The electron affinity of Dy is 1.5 kJ/mol.

Yb has no positive electron affinity: its atomic anion is unbound.

For Lu, the electron affinity is 23 kJ/mol.

Tables give the electron affinity of Hf as 17 kJ/mol.

In the gas phase, Ta has an electron affinity of 32 kJ/mol as a free atom.

Tables give the electron affinity of W as 79 kJ/mol.